Compound & Space group & Method & V/N [Å^3/atom] & lab value \\
\hline
Pb3 Se2 Sn3 Te4 & No. 12 & DFT (r2SCAN) & 31.9 & - \\
Au1 I1 & No. 138 & PET-MAD (a learned potential that was trained on r2SCAN), at its own relaxed structure and not DFT's & 33.5 & volume 32.48 Å³/atom (diffraction) \\